Simulation summary

Calculations on HfBaN2 (P4/nmm, tetragonal) with HSEsol (remark: without LO-TO splitting) yield a highest optical phonon frequency at Γ of 736 cm⁻¹.
With HSE06 hybrid DFT, we obtain for NiPtCoSi3 (R3m, rhombohedral) (remark: without LO-TO splitting) a highest optical phonon frequency at Γ of 398 cm⁻¹.
With r2SCAN meta-GGA, we obtain for Tl2PdHgCl6 (C2/m) (+3% shear strain between [001] and [010]) (remark: without LO-TO splitting) a highest optical phonon frequency at Γ of 353 cm⁻¹.
Calculations on chalcostibite CuSbS2 (Pnma) (at 2 GPa) with r2SCAN meta-GGA (remark: without LO-TO splitting) yield a highest optical phonon frequency at Γ of 353 cm⁻¹. As measured, CuSbS2 (chalcostibite, Pnma) has a highest zone-centre phonon of 335 cm⁻¹ (film, Raman).
With SevenNet-0 (machine-learned potential), we obtain for SrO4 (C2/c, monoclinic) (remark: doubtful: it relaxed to a cell whose proportions differ from the given one's by over 8%; without LO-TO splitting) a highest optical phonon frequency at Γ of 1100 cm⁻¹.
With BLYP, we obtain for a sheet of CdBr2 (-1% uniaxial strain in its plane, at right angles to a shortest lattice vector) (remark: without LO-TO splitting) a highest optical phonon frequency at Γ of 162 cm⁻¹.
With DFT (PBEsol), we obtain for HfSiC2 (Pmc21) (remark: without LO-TO splitting) a highest optical phonon frequency at Γ of 851 cm⁻¹.
Calculations on InAg2NaCl6 (R3, rhombohedral) ((0001)-plane biaxial strain: -4.5%) with r²SCAN+D3(BJ) (remark: without LO-TO splitting) yield a highest optical phonon frequency at Γ of 285 cm⁻¹.
With DFT (PBEsol), we obtain for Al2InPAs2 (I-4m2, tetragonal) (-1% uniaxial strain parallel to [110]) (remark: without LO-TO splitting) a highest optical phonon frequency at Γ of 399 cm⁻¹.
Calculations on α-UNa2O4 ([100]–[010] shear strain: +1.5%) with DFT (PBEsol) (remark: without LO-TO splitting) yield a highest optical phonon frequency at Γ of 747 cm⁻¹.
With r2SCAN meta-GGA, we obtain for TcTl2F6 (P-3m1, trigonal) (remark: without LO-TO splitting) a highest optical phonon frequency at Γ of 586 cm⁻¹.
With SevenNet-l3i5 (machine-learned potential), we obtain for Ga2Al2YN5 (R3m, rhombohedral) (remark: without LO-TO splitting) a highest optical phonon frequency at Γ of 743 cm⁻¹.
Calculations on MnZnAg2O4 (P2/m, monoclinic) with r²SCAN+U (remark: without LO-TO splitting) yield a highest optical phonon frequency at Γ of 640 cm⁻¹.
Calculations on InCoFeV (F-43m, cubic) with DFT (PBEsol) (remark: not the ground state; without LO-TO splitting) yield a highest optical phonon frequency at Γ of 247 cm⁻¹.
Calculations on ordered MgSe0.2Te0.8 (I-4m2, tetragonal) (cell parameters taken from Mg5STe4) with DFT (PBEsol) (remark: without LO-TO splitting) yield a highest optical phonon frequency at Γ of 295 cm⁻¹.
Calculations on Al5CuTi (P4/mmm, tetragonal) with DFT (PBEsol) (remark: without LO-TO splitting) yield a highest optical phonon frequency at Γ of 350 cm⁻¹.
Calculations on Al2B (P-3m1, trigonal) with PET-OMat-S (machine-learned potential) (remark: without LO-TO splitting) yield a highest optical phonon frequency at Γ of 975 cm⁻¹.
With r2SCAN meta-GGA, we obtain for double perovskite TaLa2LiO6 (remark: without LO-TO splitting) a highest optical phonon frequency at Γ of 737 cm⁻¹.
With DFT (PBEsol), we obtain for TiGaB (P-6m2) (-0.5% biaxial strain in the (0001) plane) (remark: without LO-TO splitting) a highest optical phonon frequency at Γ of 657 cm⁻¹.
With r2SCAN meta-GGA, we obtain for 15R-ZnS (R3m, rhombohedral) ((0001)-plane biaxial strain: +3%) (remark: without LO-TO splitting) a highest optical phonon frequency at Γ of 331 cm⁻¹. When unstrained ZnS (F-43m) is measured, the highest zone-centre phonon is 278 cm⁻¹ (at 16 K, by Raman scattering).
Calculations on AlCuNiTi (F-43m, cubic) (at 4 GPa) with r2SCAN meta-GGA (remark: without LO-TO splitting) yield a highest optical phonon frequency at Γ of 329 cm⁻¹.
With DFT (PBEsol), we obtain for Si2S3O (C2, monoclinic) ((010)-plane biaxial strain: +1%) (remark: without LO-TO splitting) a highest optical phonon frequency at Γ of 924 cm⁻¹.
With PET-OMAD-S (machine-learned potential), we obtain for SrF2 (Pnma) (remark: without LO-TO splitting) a highest optical phonon frequency at Γ of 363 cm⁻¹. Experimentally, SrF2 (fluorite, Fm-3m) has a highest zone-centre phonon of 383 cm⁻¹ (300 K).
Calculations on MoTiS4 (R3m, rhombohedral) (-1.6% uniaxial strain parallel to [1-100]) with rVV10 (remark: without LO-TO splitting) yield a highest optical phonon frequency at Γ of 426 cm⁻¹.